Calculated properties

MgCo2V2O8 (Pm, no. 6) by r²SCAN+U → electron density of states mass 4.2 m_e, effective density of conduction states at 300 K 2.2e+20 per cm³, distance to the next conduction band of its spin 0.02 eV, distance to the conduction bottom of the other spin 0.02 eV, hole mass 5.8 m_e, hole density of states mass 6.2 m_e
alpha-NaVO3 (C2/c, no. 15) by DFT (PBEsol) → volume 14 Å³ per atom [lab value: NaVO3 (Cc): volume = 13.74 Å³/atom (diffraction)]
LiSc2BiO6 (R3) by HISS → calculated smallest direct gap 4.785 eV, hole mass (harmonic mean over directions) 1.884 m_e
KInSiGeO6 (C2, no. 5) by PBEsol+D3 (remark: doubtful) → hole mass (harmonic mean over directions) 4.275 m_e
Sr2VMoO6 (Fmm2, no. 42) by r²SCAN+U → gap slope with pressure -15.1 meV/GPa, calculated gap slope with log volume 2.66 eV, calculated least direct gap slope with log volume 2.42 eV, log moment slope with log volume 0.61, hydrostatic bulk modulus 176 GPa
amorphous Hf0.8Al0.2O1.16N0.5/GaN interface by r²SCAN with hybrid band edges (remark: a learned potential made the glass; this method failed a lab check: barrier for electrons) → electron barrier 0.999 eV
Fe11O12 (P-1), (010) surface, ending in O over Fe4O3 by r²SCAN+U → empty surface states below conduction bottom 0.16 eV, tensile surface stress averaged over directions 0.8 N/m
TlCdTeBr (P3m1, no. 156) by r²SCAN+rVV10 shifted to the HSE06 gap → calculated onset above band gap 0.19 eV, onset of direct absorption at 10 per μm 2.97 eV, direct absorption at 589 nm 0.00 per μm, efficiency of an ideal solar cell 0.5 μm thick by direct absorption 13.7 %
ordered CsSb0.5As0.5 (Imm2, no. 44) by r²SCAN+rVV10 → volume 41 Å³ per atom
LiCuAl4 (P4/mmm, no. 123) by DFT (r2SCAN) → volume 15 Å³ per atom
Be2SnGeP4 (I-4, no. 82) by r²SCAN + spin-orbit coupling → undoped conductivity over relaxation time (600 K) 9.1e-05 ×10¹⁸ per Ω m s, undoped conductivity over relaxation time (900 K) 0.0075 ×10¹⁸ per Ω m s
Ag6Ga2Sn (C2/c, no. 15) by DFT (r2SCAN) → states at the Fermi level 0.26 per eV per atom
Cs3CrS4 (Cm) by r²SCAN+rVV10 → formation energy -1.2 eV per atom
Na2PtH4 (I4/mmm, no. 139) by DFT (r2SCAN) → electronic permittivity 3.32, ionic permittivity 3.13, refractive index 1.82, birefringence 0.040, reflectance below the gap 0.085, electronic polarisability 9.36 Å³ per formula unit
AgW3O9F (Cc, no. 9) by DFT (r2SCAN) → nearest neighbours (W–O) 1.72 Å, nearest neighbours (W–F) 1.99 Å, nearest neighbours (Ag–O) 2.13 Å
K2PCl5 (I4mm, no. 107) by DFT (r2SCAN) → r2SCAN gap without the coupling 3.13 eV
MgHgCd2Se4 (I-42m) by strained cells' stresses (r²SCAN+rVV10) → longitudinal modulus, as AMSET was given it 72 GPa
SrMnRhP2 (I-4m2, no. 119) by DFT (r2SCAN) → resistivity times mean free path along worst axis 56.4 ×10⁻¹⁶ Ω m²
wurtzite BeS (P63mc), holes by r²SCAN + spin-orbit coupling → highest power factor over relaxation time (300 K) 8.0 ×10¹⁰ W/(m K² s), highest power factor over relaxation time (600 K) 28 ×10¹⁰ W/(m K² s), highest power factor over relaxation time (900 K) 55 ×10¹⁰ W/(m K² s)
Cu2CdB2O6 (P2_1/c, no. 14) by DFT (r2SCAN) → elastic constant (C11) 95.5 GPa, elastic constant (C12) 66.1 GPa, elastic constant (C13) 89.3 GPa, elastic constant (C22) 240 GPa, elastic constant (C23) 97.4 GPa, elastic constant (C33) 183 GPa
Sc3Ir5B2 (P4/mbm) by DFT (r2SCAN) → shear modulus 119 GPa, Young's modulus 303 GPa, Poisson ratio 0.28, density 13.3 g/cm³, hydrostatic bulk modulus 225 GPa, universal anisotropy index 0.04
CsMgP (P4/nmm, no. 129) by mBEEF → calculated band gap 2.1 eV
cubic Y2O3, (Ge_Y + N_O) complex by DFT (r2SCAN) (remark: some electrons of Ge_Y–N_O(-3) may be the host's own) → transition level above valence band (-2/-3) 4.64 eV
TaNiAu2 (P4mm, no. 99) by DFT (r2SCAN) → absorption of a small sphere in water (400 to 700 nm) 17 μm²/μm³, absorption of a small sphere in water (700 to 1350 nm) 3.9 μm²/μm³
a-Hf0.58Al0.36Zr0.06O1.82 by DFT (r2SCAN) (remark: a learned potential made the glass) → static dielectric constant 16.0
YCo5 (P6/mmm, no. 191), ε = +2% along [11-20], all other strain components zero by DFT (PBEsol) → net magnetic moment 1.2 μB per atom [lab value: unstrained YCo5 (CaCu5 type, P6/mmm): saturation moment per atom = 1.37 μB (1.4 K)]
Zr2TiS6 (C2/m, no. 12), sheet, 2-layer slab by vdW-DF-cx → calculated smallest direct gap 0.549 eV
Sc3RuGaAl2Ge2 (Amm2, no. 38) by DFT (r2SCAN) (remark: metallic, and in good metals electrons carry most of the heat) → bulk over shear modulus 1.44, longitudinal sound speed 6.31 km/s, transverse sound speed 3.79 km/s, mean sound speed 4.19 km/s, Debye temperature 482 K, minimum lattice thermal conductivity 1.2 W/(m K)
Li2AgVSe4 (I-4, no. 82) by hybrid DFT (HSE06) → calculated band gap 1.4 eV
InAl4PSb4 (R3m, no. 160), keeping the GaAl4PSb4 lattice by DFT (PBEsol) → lowest optical phonon at the zone centre (negative if imaginary) 26.47 cm⁻¹
NaAgNpSe3 (Cmcm, no. 63) by r²SCAN+rVV10 → calculated least direct gap 1.02 eV, calculated band gap with spin-orbit coupling 0.82 eV
Mo2TcSe4 (P-1, no. 2) by hybrid DFT (HSE06) → calculated band gap 0.0 eV